Simulation summary

rhombohedral Bi2Se3 in R-3m
functional: HSE06+D3
theoretical band gap: 0.75 eV
measured: band gap 0.3 eV (rhombohedral, single crystal)

ordered CsBa0.5Sr0.5Bi in P2_1/m
functional: r²SCAN+rVV10
volume: 47.4 Å³ per atom

Tl2I4O3 in Cm
functional: r²SCAN+rVV10
density: 6.15 g/cm³
energy above competing phases: 42 meV/atom
cohesive energy: 2.58 eV/atom

NbRh in P4/mmm
functional: PET-OMAD-S (machine-learned potential)
remark: without LO-TO splitting
top optical phonon: 211 cm⁻¹

Al2CdTe4 in I-42m
functional: HSEsol
net moment: 0.00 μB per atom

TiCrCl8 in F-43m
functional: PBE
volume: 44.2 Å³ per atom

Ru2YB2C in I4/mmm
functional: PBE
volume: 12.5 Å³ per atom

Cs2NaPtH5 in P4/mmm
functional: r²SCAN+rVV10
energy of formation: -0.41 eV per atom

KNaTe in P4/nmm
functional: PET-OMat-S (machine-learned potential)
lowest optical phonon at the zone centre (negative if imaginary): 59.37 cm⁻¹
mean lattice thermal conductivity at 300 K: 1.105 W/(m K)
lattice thermal conductivity across the c axis at 300 K: 1.256 W/(m K)
lattice thermal conductivity along the c axis at 300 K: 0.804 W/(m K)
mean lattice thermal conductivity at 300 K with a single isotope of each element: 1.111 W/(m K)

HgNa2Se2 in I4/mmm
functional: PBE
remark: doubtful
hole mass (harmonic mean over directions): 0.978 m_e

B3 aluminium phosphide, -1% biaxial strain in the (001) plane
functional: PBEsol on HSE06 bands with spin–orbit coupling
electron mobility at 300 K (mean over directions): 595.0 cm²/(V s)
electron mobility at 300 K (in the strained plane, on average): 519.0 cm²/(V s)
electron mobility at 300 K (normal to the strained plane): 747.2 cm²/(V s)
hole mobility at 300 K (mean over directions): 133.7 cm²/(V s)
hole mobility at 300 K (in the strained plane, on average): 140.2 cm²/(V s)
hole mobility at 300 K (normal to the strained plane): 120.7 cm²/(V s)
measured: unstrained AlP (F-43m): electron mobility 80 cm²/(V s) (295 K, Hall mobility)

lithium chloride in Pa-3
functional: r²SCAN0
theoretical least direct gap: 8.02 eV
density: 1.84 g/cm³
energy above competing phases: 62 meV/atom
measured: LiCl (NaCl structure, Fm-3m): band gap 9.5 eV (approximate value); LiCl (rock-salt, Fm-3m): density 2.068 g/cm³ (298 K)

HfNbOs2 in Fm-3m
functional: r2SCAN
density: 16.42 g/cm³
cohesive energy: 7.70 eV/atom
states at Fermi level: 0.72 per eV per atom

Si4N4SO in Cm, neutral silicon monovacancy (4-fold site), 30-atom cell
functional: PBEsol+D3(BJ)
remark: doubtful
theoretical gap between filled and empty levels: 0.190 eV

Hg3Li in P6_3/mmc
functional: r²SCAN+rVV10
volume: 20.5 Å³ per atom

Bi5MgPr3 in P6_3/mcm, compare: mixture
functional: LDA
remark: 4f levels left out
volume in LDA: 28.18 Å³ per atom
formation energy in LDA: -0.724 eV per atom